Simulation summary

Q: What does HSEsol give for Ni6Ga2In in C2/m (in the Ni6Ga2Al lattice)?
A: The density of states within about 0.2 eV of the Fermi level is 0.399 states/eV per atom.

Task: estimate the AM05 result for Mg2YNi2 in I4/mmm.
Answer: density of states within about 0.2 eV of the Fermi level 0.638 states/eV per atom

Task: estimate the r2SCAN result for Pb2SnHgS4 in P2/m (in the Pb2SnHgSe4 lattice).
Answer: density of states within about 0.2 eV of the Fermi level 0.077 states/eV per atom

Task: estimate the BLYP result for the MgScNiCu (110) surface in F-43m (d_slab = 8.8 Å).
Answer: density of states within about 0.2 eV of the Fermi level 0.698 states/eV per atom

Task: estimate the rev-vdW-DF2 result for SnRe2S5Te in P3m1.
Answer: density of states within about 0.2 eV of the Fermi level 0.686 states/eV per atom

Q: What does HSE06 give for Mg4LaY in F-43m ((110) plane strained biaxially by -3%)?
A: The density of states within about 0.2 eV of the Fermi level is 0.757 states/eV per atom, the energy relative to the unstrained cell is 13.21 meV/atom and the mean in-plane stress, positive in tension is -2.593 GPa.

Task: estimate the r2SCAN+rVV10 result for V2Mn3Si in R-3m (remark: doubtful).
Answer: density of states within about 0.2 eV of the Fermi level 0.735 states/eV per atom, spin polarisation near the Fermi level 18.38 % and largest spin moment on one atom 2.153 μB

Task: estimate the PBEsol result for WCu3 in Pmm2 (on the lattice of WAl3).
Answer: density of states within about 0.2 eV of the Fermi level 0.800 states/eV per atom, mean Fermi velocity 2.731 10⁵ m/s, Drude plasma energy (mean over directions) 3.849 eV and resistivity times mean free path, ρλ (mean over directions) 12.80 10⁻¹⁶ Ω m²

Q: What does HSE06 give for PtCu5 in P2/m?
A: The density of states within about 0.2 eV of the Fermi level is 0.217 states/eV per atom, the shear modulus (Hill average) is 52.12 GPa, the Young's modulus (Hill average) is 140.1 GPa, the Poisson's ratio (Hill average) is 0.344, the longitudinal speed of sound in a polycrystal is 4.416 km/s and the transverse speed of sound in a polycrystal is 2.152 km/s.

Task: estimate the LDA result for PdSi (palladium monosilicide) in Pm-3m (at a pressure of 3 GPa).
Answer: density of states within about 0.2 eV of the Fermi level 0.314 states/eV per atom, mean Fermi velocity 9.697 10⁵ m/s and enthalpy relative to the Pnma structure 278.7 meV/atom

Q: What does PBEsol give for CeSF in P4/nmm (-0.75% biaxial strain in the (001) plane) (remark: doubtful)?
A: The density of states within about 0.2 eV of the Fermi level is 2.224 states/eV per atom.

Q: What does PBEsol give for NiSi2 in Fm-3m (-0.75% biaxial strain in the (110) plane)?
A: The density of states within about 0.2 eV of the Fermi level is 0.297 states/eV per atom, the mean Fermi velocity is 6.431 10⁵ m/s, the Drude plasma energy (mean over directions) is 5.485 eV, the resistivity times mean free path, ρλ (mean over directions) is 13.06 10⁻¹⁶ Ω m², the energy relative to the unstrained cell is 1.110 meV/atom and the mean in-plane stress, positive in tension is -1.938 GPa.
Experimentally, unstrained NiSi2 (Fm-3m) has a plasma energy of 4.6 eV.

Q: What does LDA give for MnFe2Si3 in Cmmm?
A: The density of states within about 0.2 eV of the Fermi level is 0.657 states/eV per atom, the spin polarisation near the Fermi level is -40.25 %, the largest spin moment on one atom is 1.446 μB, the magnetocrystalline anisotropy (positive for an easy axis) is -0.056 meV/atom, the magnetocrystalline anisotropy per volume (positive for an easy axis) is -0.713 MJ/m³ and the orbital moment of the most magnetic element is 0.015 μB.

Q: What does vdW-DF-cx give for VTi2SiC4 in P3m1 (uniaxial [11-20] strain of -0.5%)?
A: The density of states within about 0.2 eV of the Fermi level is 0.346 states/eV per atom.

Q: What does LDA give for TaCuGeSi in P4/nmm?
A: The density of states within about 0.2 eV of the Fermi level is 0.226 states/eV per atom.

Task: estimate the AM05 result for Zr2RuSi2 in Immm.
Answer: density of states within about 0.2 eV of the Fermi level 0.565 states/eV per atom